crystal  symmetry  case  theory  remark  result  measured
rubidium yttrium neptunium selenide (Rb3Y2NpSe6)  C2/m  -  HSE06 hybrid DFT  -  calculated minimum direct energy gap 2.19 eV  -
H  I4/mmm  -  MACE-MPA-0+D3(BJ) (machine-learned potential)  -  lowest zone-center optical phonon frequency (negative if imaginary) 281.1 cm-1  -
Cs2Pd2NpSe4  C2/m  -  r2SCAN+rVV10  -  density of states at the Fermi energy including spin-orbit interaction 0.41 per eV per atom  -
LaCuW2O8  P-1  -  r2SCAN meta-GGA  -  E_hull 13 meV per atom; cohesive energy per atom 6.34 eV atom⁻¹; density 7.10 g/cc; ΔHf (incl. SOC) -2.459 eV atom⁻¹  -
Ca-Pd-Au compound Ca3Pd2Au  Cmmm  -  r2SCAN meta-GGA  -  reflectivity at 450 nm 53 %; reflectivity at 550 nm 66 %; reflectivity at 633 nm 75 %; reflectivity at 650 nm 76 %  -
Si2C  I41/amd  -  DFT (PBEsol)  -  density of states N(E) averaged over approximately EF ± 0.4 eV 0.242 states/eV per atom  -
thallium bismuth uranium oxide (Tl2BiU3O12)  R-3m  -  r2SCAN shifted to the HSE06 gap  -  ordinary refractive index at 589 nm 2.44; refractive index nc at 589 nm 4.00  -
strontium thorium sulfide (Sr2ThS4)  Cmmm  -  DFT (PBEsol)  without LO-TO splitting  highest phonon wavenumber at q = 0 (without LO–TO splitting) 275 cm-1  -
lanthanum cobalt ruthenium phosphide (La2Co3RuP4)  P-4m2  -  r2SCAN meta-GGA  -  avg. Im ε_inter for λ from 800 to 2500 nm 25  -
Li6BP3O8  Pm  -  HSE06 hybrid DFT  -  calculated E_gap 1.58 eV  -
GaAlBP3  Cm  -  AK13  -  me* 0.39 m0  -
NpLi2GeSe4  P2/m  -  r2SCAN meta-GGA  -  ΔE to next VB (same spin) 0.00 eV  -
tantalum selenide (TaSe3)  P2_1/m  (10-1)-oriented surface, Se-terminated, with Se and Se beneath  r2SCAN+rVV10  -  perpendicular relaxation of the outermost selenium atoms away from the slab's central plane 0.01 angstrom  -
CeFe3B4O12  R32  -  r2SCAN+U  -  K/G 3.10; longitudinal speed of sound 7.56 km/s; transverse speed of sound 3.59 km/s; Debye sound velocity vD 4.04 km/s; ΘD 554 K; minimum lattice thermal conductivity 1.7 W/(m K)  -
FePS3  C2/m  -  HSE06 hybrid DFT  in its own antiferromagnetic order  magnetic moment 0.00 μB/atom  -
tetragonal Ag2ZnSnS4(001) covered by cubic K2O(111)  -  -  r2SCAN+rVV10  -  work of separation per unit area 0.843 J m-2; shortest interatomic distance across the interface 2.01 angstrom; interfacial dipole shift -2.21 eV  -
strontium bismuth tantalum oxide (SrBi2Ta2O9)  Cmc2_1  electrons in the conduction band  r2SCAN with spin–orbit coupling  -  Seebeck coefficient (1e+18 cm⁻³ doping, 900 K) -689 μV/K; Seebeck coefficient (1e+19 cm⁻³ doping, 900 K) -491 μV/K; Seebeck coefficient (1e+20 cm⁻³ doping, 900 K) -296 μV/K; Seebeck coefficient (1e+21 cm⁻³ doping, 900 K) -124 μV/K  -
BeCd3S3Se  P4/mmm  -  HSE06 hybrid DFT  doubtful: it includes the strain energy of another functional's geometry  formation energy per atom -0.41 eV atom⁻¹  -
thortveitite-type Sc2Ge2O7  -  Va_O center, site 2c at 0 0 0.5  HSE06 hybrid DFT  The perfect crystal gains by a distortion that a defect or a carrier set off in another calculation, so it is probably unstable at 0 K, and these numbers are for the undistorted form  trap level Et − Ev (+2/0) 3.17 eV; trap depth Ec − Et (+2/0) 3.17 eV  -
LaMg2Au4Zn  R-3m  -  r2SCAN meta-GGA  -  shear modulus μ 24.2 GPa; E 66.5 GPa; lateral contraction ratio ν 0.37; density 10.7 g/cc; bulk modulus −V(∂P/∂V) 86.1 GPa; universal anisotropy index (5G_V/GR + KV/KR − 6) 1.5  -
indium molybdenum oxide (In3MoO7)  P2_1  -  r2SCAN+U and HSE06  -  ε(0) 37.4  -
Sr6CaZr(BO3)6  R-3  -  HSE06 hybrid DFT  -  formation energy per atom -2.99 eV atom⁻¹  -
barium scandium fluoride (Ba3Sc2F12)  P4/mbm  holes  r2SCAN with spin–orbit coupling  The holes are so heavy that they may hop rather than move in bands, which the calculation assumes  maximum PF/τ at 300 K 5.7 ×10¹⁰ W/(m K² s); maximum PF/τ at 600 K 8.0 ×10¹⁰ W/(m K² s); maximum PF/τ at 900 K 8.8 ×10¹⁰ W/(m K² s)  -
Na2ZnGe2S6  Cc  electrons  r2SCAN with spin–orbit coupling  -  maximum PF/τ at 300 K 9.0 ×10¹⁰ W/(m K² s); maximum PF/τ at 600 K 16 ×10¹⁰ W/(m K² s); maximum PF/τ at 900 K 20 ×10¹⁰ W/(m K² s)  -
InAl4Sb5  Imm2  Sn on In's site, in the growth that favours it most  r2SCAN+rVV10 with HSE06 band edges  -  formation energy in the +1 charge state with the Fermi level at the valence band maximum -0.29 eV; formation energy in the 0 charge state with the Fermi level at the valence band maximum 0.84 eV; formation energy in the -1 charge state with the Fermi level at the valence band maximum 2.23 eV  -
LaRe2Si2  Imma  -  r2SCAN meta-GGA  -  single-crystal elastic constant C11 294 GPa; single-crystal elastic constant C12 86.1 GPa; single-crystal elastic constant C13 90.0 GPa; single-crystal elastic constant C22 303 GPa; single-crystal elastic constant C23 86.0 GPa; single-crystal elastic constant C33 231 GPa  -
barium magnesium oxide (BaMg2O3)  Immm  -  AM05  -  hole effective mass mh* harmonically averaged over directions 0.889 m0  -
AgGaSe2O8  C2/m  -  r2SCAN meta-GGA  -  vibrational free energy F_vib at T = 50 K 71 meV per atom; vibrational free energy F_vib at T = 100 K 68 meV per atom; vibrational free energy F_vib at T = 200 K 56 meV per atom; vibrational free energy F_vib at T = 298 K 37 meV per atom; vibrational free energy F_vib at T = 600 K -57 meV per atom; vibrational free energy F_vib at T = 1000 K -236 meV per atom  -
BaEr2Se4  Pnma  at 300 K  r2SCAN+rVV10  -  phonon thermal conductivity 2.5 W/(m K); isotopically pure κph 2.6 W/(m K); κ_lat (grain size 100 nm) 1.8 W/(m K); lattice contribution to the thermal diffusivity 1.8 mm²/s; volumetric heat capacity at constant volume 1.43 MJ/(m³ K); heat-capacity-weighted mean anharmonic linewidth relative to frequency (%) 1.1  -
SrRu2O6  P63/mcm  -  GW (G₀W₀@r2SCAN)  -  calculated minimum direct energy gap 1.67 eV; Z_VBM 0.69; spectral weight of the quasiparticle peak at the CBM 0.68  SrRu2O6 (P-31m): band gap = 0.4 eV (single crystal, 10 K, Ru L3 RIXS)
zinc indium aluminum oxide (Zn4InAlO7)  P6_3/mmc  -  DFT (PBEsol)  -  me* 0.22 m0  -
cadmium sulfide (CdS)  R3m  +1.5% biaxial strain in the (0001) plane  DFT-LDA  -  strain-induced change in total energy 3.427 meV per atom; mean in-plane normal stress in the tension-positive convention 1.501 GPa  -